We ran r2SCAN+rVV10 on Li2C2O2N8·4H2O (P-1) and found that its bulk-to-shear modulus ratio is 2.44, its longitudinal wave speed c$_L$ is 4.95 km s⁻¹, its sound velocity v$_T$ (shear mode) is 2.54 km s⁻¹, its average speed of sound is 2.85 km s⁻¹, its Debye temperature θ$_D$ is 412 K and its κ$_{ph}$,min is 1.3 W/(m·K).

When FeP$_2$TeO$_8$ (P$\bar{1}$) is calculated with r2SCAN+U, the bulk-to-shear modulus ratio is 1.13, the longitudinal wave speed c$_L$ is 3.34 km s⁻¹, the sound velocity v$_T$ (shear mode) is 2.13 km s⁻¹, the average speed of sound is 2.34 km s⁻¹, the Debye temperature θ$_D$ is 288 K and the κ$_{ph}$,min is 0.72 W/(m·K).

When Ti$_2$Si (Pnma) is calculated with DFT-r2SCAN (remark: metallic, and in good metals electrons carry most of the heat), the bulk-to-shear modulus ratio is 1.75, the longitudinal wave speed c$_L$ is 7.44 km s⁻¹, the sound velocity v$_T$ (shear mode) is 4.23 km s⁻¹, the average speed of sound is 4.71 km s⁻¹, the Debye temperature θ$_D$ is 565 K and the κ$_{ph}$,min is 1.4 W/(m·K).

When NiFeP (I$\bar{4}$m2) is calculated with DFT-r2SCAN (remark: metallic, and in good metals electrons carry most of the heat), the bulk-to-shear modulus ratio is 1.81, the longitudinal wave speed c$_L$ is 6.11 km s⁻¹, the sound velocity v$_T$ (shear mode) is 3.45 km s⁻¹, the average speed of sound is 3.83 km s⁻¹, the Debye temperature θ$_D$ is 497 K and the κ$_{ph}$,min is 1.4 W/(m·K).

We ran DFT-r2SCAN on Ru$_5$FeTa$_2$B$_2$ (P4/mbm) (remark: metallic, and in good metals electrons carry most of the heat) and found that its bulk-to-shear modulus ratio is 1.85, its longitudinal wave speed c$_L$ is 6.34 km s⁻¹, its sound velocity v$_T$ (shear mode) is 3.56 km s⁻¹, its average speed of sound is 3.96 km s⁻¹, its Debye temperature θ$_D$ is 505 K and its κ$_{ph}$,min is 1.4 W/(m·K).

When TaTiY$_2$Si$_2$ (P$\bar{4}$m2) is calculated with DFT-r2SCAN (remark: metallic, and in good metals electrons carry most of the heat), the bulk-to-shear modulus ratio is 1.72, the longitudinal wave speed c$_L$ is 5.39 km s⁻¹, the sound velocity v$_T$ (shear mode) is 3.09 km s⁻¹, the average speed of sound is 3.43 km s⁻¹, the Debye temperature θ$_D$ is 373 K and the κ$_{ph}$,min is 0.86 W/(m·K).

We ran r2SCAN+rVV10 on Rb$_5$GeP$_3$ (Pnma) and found that its bulk-to-shear modulus ratio is 2.03, its longitudinal wave speed c$_L$ is 3.17 km s⁻¹, its sound velocity v$_T$ (shear mode) is 1.73 km s⁻¹, its average speed of sound is 1.93 km s⁻¹, its Debye temperature θ$_D$ is 180 K and its κ$_{ph}$,min is 0.36 W/(m·K).

When C7H7KO6S (P-1) is calculated with r2SCAN+rVV10, the bulk-to-shear modulus ratio is 2.73, the longitudinal wave speed c$_L$ is 3.84 km s⁻¹, the sound velocity v$_T$ (shear mode) is 1.91 km s⁻¹, the average speed of sound is 2.14 km s⁻¹, the Debye temperature θ$_D$ is 292 K and the κ$_{ph}$,min is 0.89 W/(m·K).

When La3SnO3 (C2/m) is calculated with DFT-r2SCAN (remark: metallic, and in good metals electrons carry most of the heat), the bulk-to-shear modulus ratio is 2.39, the longitudinal wave speed c$_L$ is 4.56 km s⁻¹, the sound velocity v$_T$ (shear mode) is 2.36 km s⁻¹, the average speed of sound is 2.64 km s⁻¹, the Debye temperature θ$_D$ is 279 K and the κ$_{ph}$,min is 0.65 W/(m·K).

When Ag$_2$BaCl$_6$ (Immm) is calculated with r2SCAN+rVV10 (remark: metallic, and in good metals electrons carry most of the heat), the bulk-to-shear modulus ratio is 3.52, the longitudinal wave speed c$_L$ is 3.72 km s⁻¹, the sound velocity v$_T$ (shear mode) is 1.69 km s⁻¹, the average speed of sound is 1.91 km s⁻¹, the Debye temperature θ$_D$ is 191 K and the κ$_{ph}$,min is 0.45 W/(m·K).

When C$_{20}$H$_{28}$N$_6$O$_6$ (P$\bar{1}$) is calculated with r2SCAN+rVV10, the bulk-to-shear modulus ratio is 2.03, the longitudinal wave speed c$_L$ is 4.03 km s⁻¹, the sound velocity v$_T$ (shear mode) is 2.20 km s⁻¹, the average speed of sound is 2.45 km s⁻¹, the Debye temperature θ$_D$ is 359 K and the κ$_{ph}$,min is 1.1 W/(m·K).

We ran DFT-r2SCAN on Sc4FeRh5 (P4/mmm) (remark: metallic, and in good metals electrons carry most of the heat) and found that its bulk-to-shear modulus ratio is 2.32, its longitudinal wave speed c$_L$ is 5.63 km s⁻¹, its sound velocity v$_T$ (shear mode) is 2.94 km s⁻¹, its average speed of sound is 3.29 km s⁻¹, its Debye temperature θ$_D$ is 390 K and its κ$_{ph}$,min is 1.0 W/(m·K).

We ran DFT-r2SCAN on HP-clinoenstatite magnesium metasilicate and found that its bulk-to-shear modulus ratio is 1.44, its longitudinal wave speed c$_L$ is 8.41 km s⁻¹, its sound velocity v$_T$ (shear mode) is 5.05 km s⁻¹, its average speed of sound is 5.58 km s⁻¹, its Debye temperature θ$_D$ is 769 K and its κ$_{ph}$,min is 2.2 W/(m·K). In experiments on MgSiO3 (Pbca), the mean speed of sound is 5.376 km/s (measured elastic constants). In experiments on MgSiO3 (Pnma), the longitudinal speed of sound is 11.03 km/s (isotropic average of Brillouin elastic constants). In experiments on MgSiO3 (enstatite, Pbca), the Debye temperature is 731 K (from elastic constants, from room-temperature mean sound velocity). In experiments on MgSiO3 (perovskite, Pnma), the transverse speed of sound is 6.69 km/s (298 K, isotropic average).

We ran DFT-r2SCAN on AuFeO (Cm) (remark: metallic, and in good metals electrons carry most of the heat) and found that its bulk-to-shear modulus ratio is 3.39, its longitudinal wave speed c$_L$ is 2.78 km s⁻¹, its sound velocity v$_T$ (shear mode) is 1.28 km s⁻¹, its average speed of sound is 1.44 km s⁻¹, its Debye temperature θ$_D$ is 177 K and its κ$_{ph}$,min is 0.51 W/(m·K).

When AgInSiS4 (I-4) is calculated with DFT-r2SCAN, the bulk-to-shear modulus ratio is 2.54, the longitudinal wave speed c$_L$ is 3.93 km s⁻¹, the sound velocity v$_T$ (shear mode) is 2.00 km s⁻¹, the average speed of sound is 2.24 km s⁻¹, the Debye temperature θ$_D$ is 230 K and the κ$_{ph}$,min is 0.53 W/(m·K).

When Ir$_4$Mg$_7$La$_3$ (C2/m) is calculated with DFT-r2SCAN (remark: metallic, and in good metals electrons carry most of the heat), the bulk-to-shear modulus ratio is 2.53, the longitudinal wave speed c$_L$ is 3.94 km s⁻¹, the sound velocity v$_T$ (shear mode) is 2.00 km s⁻¹, the average speed of sound is 2.24 km s⁻¹, the Debye temperature θ$_D$ is 240 K and the κ$_{ph}$,min is 0.57 W/(m·K).

We ran DFT-r2SCAN on HoFeC2 (Amm2) (remark: metallic, and in good metals electrons carry most of the heat) and found that its bulk-to-shear modulus ratio is 1.68, its longitudinal wave speed c$_L$ is 5.87 km s⁻¹, its sound velocity v$_T$ (shear mode) is 3.39 km s⁻¹, its average speed of sound is 3.76 km s⁻¹, its Debye temperature θ$_D$ is 488 K and its κ$_{ph}$,min is 1.3 W/(m·K).

We ran r2SCAN+rVV10 on hafnium ditelluride (HfTe$_2$) (R$\bar{3}$m) (remark: metallic, and in good metals electrons carry most of the heat) and found that its bulk-to-shear modulus ratio is 1.77, its longitudinal wave speed c$_L$ is 2.44 km s⁻¹, its sound velocity v$_T$ (shear mode) is 1.38 km s⁻¹, its average speed of sound is 1.54 km s⁻¹, its Debye temperature θ$_D$ is 145 K and its κ$_{ph}$,min is 0.29 W/(m·K).

When Zn$_3$Nb$_3$C (Fd$\bar{3}$m) is calculated with DFT-r2SCAN (remark: metallic, and in good metals electrons carry most of the heat), the bulk-to-shear modulus ratio is 1.51, the longitudinal wave speed c$_L$ is 6.39 km s⁻¹, the sound velocity v$_T$ (shear mode) is 3.79 km s⁻¹, the average speed of sound is 4.20 km s⁻¹, the Debye temperature θ$_D$ is 514 K and the κ$_{ph}$,min is 1.3 W/(m·K).

We ran r2SCAN+rVV10 on Ca4Sb2S (I-42d) and found that its bulk-to-shear modulus ratio is 2.01, its longitudinal wave speed c$_L$ is 4.30 km s⁻¹, its sound velocity v$_T$ (shear mode) is 2.35 km s⁻¹, its average speed of sound is 2.62 km s⁻¹, its Debye temperature θ$_D$ is 257 K and its κ$_{ph}$,min is 0.54 W/(m·K).

We ran DFT-r2SCAN on Ni$_2$CoMo (I$\bar{4}$m2) (remark: metallic, and in good metals electrons carry most of the heat) and found that its bulk-to-shear modulus ratio is 2.24, its longitudinal wave speed c$_L$ is 6.20 km s⁻¹, its sound velocity v$_T$ (shear mode) is 3.28 km s⁻¹, its average speed of sound is 3.67 km s⁻¹, its Debye temperature θ$_D$ is 482 K and its κ$_{ph}$,min is 1.4 W/(m·K).

When Cu$_6$GeMoS$_8$ (F$\bar{4}$3m) is calculated with DFT-r2SCAN, the bulk-to-shear modulus ratio is 3.31, the longitudinal wave speed c$_L$ is 5.11 km s⁻¹, the sound velocity v$_T$ (shear mode) is 2.37 km s⁻¹, the average speed of sound is 2.67 km s⁻¹, the Debye temperature θ$_D$ is 303 K and the κ$_{ph}$,min is 0.79 W/(m·K).

When Ga$_3$Ta$_2$Hf$_3$ (P6$_3$/mcm) is calculated with DFT-r2SCAN (remark: metallic, and in good metals electrons carry most of the heat), the bulk-to-shear modulus ratio is 1.57, the longitudinal wave speed c$_L$ is 4.77 km s⁻¹, the sound velocity v$_T$ (shear mode) is 2.80 km s⁻¹, the average speed of sound is 3.10 km s⁻¹, the Debye temperature θ$_D$ is 351 K and the κ$_{ph}$,min is 0.83 W/(m·K).

When Mn$_6$O$_5$F$_7$ (C2) is calculated with r2SCAN+U, the bulk-to-shear modulus ratio is 3.09, the longitudinal wave speed c$_L$ is 6.34 km s⁻¹, the sound velocity v$_T$ (shear mode) is 3.02 km s⁻¹, the average speed of sound is 3.39 km s⁻¹, the Debye temperature θ$_D$ is 449 K and the κ$_{ph}$,min is 1.4 W/(m·K).

We ran DFT-r2SCAN on Pt$_2$Sc (C2/m) (remark: metallic, and in good metals electrons carry most of the heat) and found that its bulk-to-shear modulus ratio is 2.44, its longitudinal wave speed c$_L$ is 4.41 km s⁻¹, its sound velocity v$_T$ (shear mode) is 2.27 km s⁻¹, its average speed of sound is 2.54 km s⁻¹, its Debye temperature θ$_D$ is 298 K and its κ$_{ph}$,min is 0.77 W/(m·K).

We ran DFT-r2SCAN on lithium peroxide (Li$_2$O$_2$) (P$\bar{6}$2m) and found that its bulk-to-shear modulus ratio is 1.73, its longitudinal wave speed c$_L$ is 7.84 km s⁻¹, its sound velocity v$_T$ (shear mode) is 4.48 km s⁻¹, its average speed of sound is 4.97 km s⁻¹, its Debye temperature θ$_D$ is 739 K and its κ$_{ph}$,min is 2.3 W/(m·K).

When Ni$_2$YAs$_2$ (P4/nmm) is calculated with DFT-r2SCAN (remark: metallic, and in good metals electrons carry most of the heat), the bulk-to-shear modulus ratio is 2.74, the longitudinal wave speed c$_L$ is 5.17 km s⁻¹, the sound velocity v$_T$ (shear mode) is 2.56 km s⁻¹, the average speed of sound is 2.88 km s⁻¹, the Debye temperature θ$_D$ is 341 K and the κ$_{ph}$,min is 0.91 W/(m·K).

We ran DFT-r2SCAN on Fe$_5$YB$_2$ (Immm) (remark: metallic, and in good metals electrons carry most of the heat) and found that its bulk-to-shear modulus ratio is 1.65, its longitudinal wave speed c$_L$ is 6.67 km s⁻¹, its sound velocity v$_T$ (shear mode) is 3.86 km s⁻¹, its average speed of sound is 4.29 km s⁻¹, its Debye temperature θ$_D$ is 561 K and its κ$_{ph}$,min is 1.5 W/(m·K).

When Al$_4$Pd$_8$Ca (I4/mmm) is calculated with DFT-r2SCAN (remark: metallic, and in good metals electrons carry most of the heat), the bulk-to-shear modulus ratio is 2.77, the longitudinal wave speed c$_L$ is 5.10 km s⁻¹, the sound velocity v$_T$ (shear mode) is 2.52 km s⁻¹, the average speed of sound is 2.82 km s⁻¹, the Debye temperature θ$_D$ is 336 K and the κ$_{ph}$,min is 0.90 W/(m·K).

When Pt$_4$TiLa$_2$Ge$_3$ (P$\bar{4}$m2) is calculated with DFT-r2SCAN (remark: metallic, and in good metals electrons carry most of the heat), the bulk-to-shear modulus ratio is 3.87, the longitudinal wave speed c$_L$ is 4.01 km s⁻¹, the sound velocity v$_T$ (shear mode) is 1.76 km s⁻¹, the average speed of sound is 1.99 km s⁻¹, the Debye temperature θ$_D$ is 219 K and the κ$_{ph}$,min is 0.58 W/(m·K).

We ran DFT-r2SCAN on Au2AsP2 (C2/m) and found that its bulk-to-shear modulus ratio is 2.63, its longitudinal wave speed c$_L$ is 3.91 km s⁻¹, its sound velocity v$_T$ (shear mode) is 1.96 km s⁻¹, its average speed of sound is 2.20 km s⁻¹, its Debye temperature θ$_D$ is 241 K and its κ$_{ph}$,min is 0.59 W/(m·K).

We ran DFT-r2SCAN on Ga$_2$Au$_2$Ca (P4/nmm) (remark: metallic, and in good metals electrons carry most of the heat) and found that its bulk-to-shear modulus ratio is 3.65, its longitudinal wave speed c$_L$ is 3.52 km s⁻¹, its sound velocity v$_T$ (shear mode) is 1.57 km s⁻¹, its average speed of sound is 1.78 km s⁻¹, its Debye temperature θ$_D$ is 194 K and its κ$_{ph}$,min is 0.50 W/(m·K).